Calculated properties

Q: What does r2SCAN+rVV10 give for CdHgAt4 (No. 115)?
A: The average volume per atom is 43.3 Å³/atom.

Task: estimate the r²SCAN result for ScGaN2 (Pna21).
Answer: average volume per atom 12.8 Å³/atom

Q: What does r²SCAN give for Y3Pd2Ga4 (C2/m)?
A: The average volume per atom is 20.1 Å³/atom.

Q: What does r²SCAN give for magnesium rhodium germanide (MgRh6Ge4) (No. 187)?
A: The average volume per atom is 15.1 Å³/atom.

Task: estimate the PET-OMAD-S (machine-learned potential) result for Ti6PdCu intermetallic (No. 200).
Answer: average volume per atom 15.2 Å³/atom

Q: What does r2SCAN50+SOC give for Be2Si2Bi3Sb (C2)?
A: The average volume per atom is 25.5 Å³/atom.

Experiment gives unstrained GeBi2Te4 (R-3m) a volume of 29.61 Å³/atom (diffraction).
Task: estimate the vdW-DF-C09 result for GeBi2Te4 (No. 166) (+1% biaxial strain in the (10-10) plane).
Answer: average volume per atom 32.1 Å³/atom

Q: What does r²SCAN give for Sc4TeS2 (No. 62) (no spin)?
A: The average volume per atom is 20.5 Å³/atom.

Task: estimate the r2SCAN+rVV10 result for TlCu2TeCl8 (P-1).
Answer: average volume per atom 24.9 Å³/atom

Q: What does r2SCAN+rVV10 give for Sn4As2Se (No. 166)?
A: The average volume per atom is 26.3 Å³/atom.

Task: estimate the r²SCAN result for TiNb3 (P4/nmm).
Answer: average volume per atom 17.8 Å³/atom

Task: estimate the r²SCAN result for Ti2Cu2AuZn2 intermetallic (No. 166).
Answer: average volume per atom 14.3 Å³/atom

Q: What does r²SCAN give for AgAu6Zn5 intermetallic (No. 65)?
A: The average volume per atom is 16.0 Å³/atom.

Q: What does r2SCAN+U give for sodium copper oxide (NaCu3O4) (No. 223)?
A: The average volume per atom is 10.0 Å³/atom.

Q: What does r²SCAN give for CuGe4Se3Te2 (No. 107) (at 1 GPa)?
A: The average volume per atom is 22.8 Å³/atom.

Q: What does r2SCAN-L give for Ti4Fe intermetallic (No. 87) (at 6 GPa)?
A: The average volume per atom is 14.7 Å³/atom.